First-principles data

Calculations on KMgBi (space group P4/nmm) with r²SCAN+rVV10 yield an enthalpy of formation of -0.62 eV atom⁻¹. With r²SCAN+rVV10, we obtain for TlCu(CO₃)(OH) (space group #176) an enthalpy of formation of -1.14 eV atom⁻¹. Calculations on Bi2GeO5 (space group Cmc21) with DFT (PBE) yield an enthalpy of formation of -1.40 eV atom⁻¹. Calculations on the copper cadmium tungsten sulfide Cu₄Cd₃WS₈ (space group #119) with DFT (r2SCAN) yield an enthalpy of formation of -0.52 eV atom⁻¹. Calculations on the copper arsenide Cu₂As (space group #189) with DFT (r2SCAN) yield an enthalpy of formation of 0.14 eV atom⁻¹. Calculations on the tungsten niobium carbide WNbC₂ (space group #187) with DFT (PBEsol) yield an enthalpy of formation of -0.23 eV atom⁻¹. Calculations on the zirconium ruthenium carbide Zr₂RuC (space group #194) with AM05 yield an enthalpy of formation of -0.48 eV atom⁻¹. Calculations on the calcium beryllium phosphide CaBe₂P₂ (space group #164) with PBEsol+D3(BJ) (remark: doubtful: it includes the strain energy of another functional's geometry) yield an enthalpy of formation of -0.78 eV atom⁻¹. Calculations on the silver iodide AgI (space group #186) with r²SCAN+rVV10 yield an enthalpy of formation of -0.27 eV atom⁻¹. Experiment gives AgI (phase not stated) a formation enthalpy of -61.8 kJ/mol (298 K). Calculations on WReAl intermetallic (space group #99) with DFT (r2SCAN) yield an enthalpy of formation of -0.17 eV atom⁻¹. With DFT (PBEsol), we obtain for GeNNaO (space group #160) an enthalpy of formation of -0.22 eV atom⁻¹. Calculations on BInPSb (space group #156) with DFT (LDA) yield an enthalpy of formation of 0.13 eV atom⁻¹. With r²SCAN+U, we obtain for the lithium manganese oxide LiMnO₂ (space group #14) an enthalpy of formation of -2.18 eV atom⁻¹. As measured, LiMnO2 (Pmmn) has a formation enthalpy of -839.4 kJ/mol (powder, 300 K). With DFT (r2SCAN), we obtain for the tantalum chromium boride Ta₂CrB₂ (space group #127) an enthalpy of formation of -0.73 eV atom⁻¹. Calculations on Ba₂IP (space group #166) with r²SCAN+rVV10 yield an enthalpy of formation of -1.71 eV atom⁻¹. With DFT (PBE), we obtain for the europium germanide Eu₂Ge (space group #62) an enthalpy of formation of -0.62 eV atom⁻¹. Calculations on PdNiGeSi (space group Pm) with DFT (r2SCAN) (remark: doubtful: it includes the strain energy of another functional's geometry) yield an enthalpy of formation of -0.35 eV atom⁻¹. With DFT (r2SCAN), we obtain for the barium nickel zinc phosphide BaNiZnP₄ (space group #119) an enthalpy of formation of -0.60 eV atom⁻¹. With r²SCAN+rVV10, we obtain for the hafnium gallium antimonide Hf₂GaSb₃ (space group #115) an enthalpy of formation of -0.54 eV atom⁻¹. Calculations on InKO₈S₂ (space group #148) with DFT (r2SCAN) yield an enthalpy of formation of -1.76 eV atom⁻¹. With r²SCAN+rVV10, we obtain for the thallium mercury tin telluride Tl₂HgSnTe₄ (space group #121) an enthalpy of formation of -0.29 eV atom⁻¹. Calculations on Br₂Fr₂I₄Po (space group #139) with r²SCAN+rVV10 yield an enthalpy of formation of -1.09 eV atom⁻¹. With DFT (r2SCAN), we obtain for Ba₃O₁₂Re₂SrTi₂ (space group #194) an enthalpy of formation of -2.87 eV atom⁻¹. Calculations on Bi3Sb (space group Pnma) with r²SCAN+D4 yield an enthalpy of formation of 0.03 eV atom⁻¹. With DFT (r2SCAN), we obtain for LiNOTi (space group #59) an enthalpy of formation of -2.25 eV atom⁻¹. With BLYP, we obtain for NiAgAl (space group I4mm) an enthalpy of formation of -0.23 eV atom⁻¹. With DFT (r2SCAN), we obtain for B₂CPaRh₂ (space group #139) an enthalpy of formation of -0.65 eV atom⁻¹. With DFT (r2SCAN), we obtain for the potassium zinc phosphide KZnP (space group #194) an enthalpy of formation of -0.59 eV atom⁻¹. Calculations on the indium aluminum sulfide InAlS₃ (space group #160) with r²SCAN+rVV10 yield an enthalpy of formation of -0.93 eV atom⁻¹. Calculations on the lithium platinum zinc hydride LiPt₃Zn₂H (space group #123) with DFT (r2SCAN) yield an enthalpy of formation of -0.57 eV atom⁻¹. With DFT (r2SCAN), we obtain for B₆S₁₂SnSr₂ (space group #9) an enthalpy of formation of -0.87 eV atom⁻¹. Calculations on the magnesium zinc selenide MgZnSe₂ (space group #156) with MS2 yield an enthalpy of formation of -0.99 eV atom⁻¹.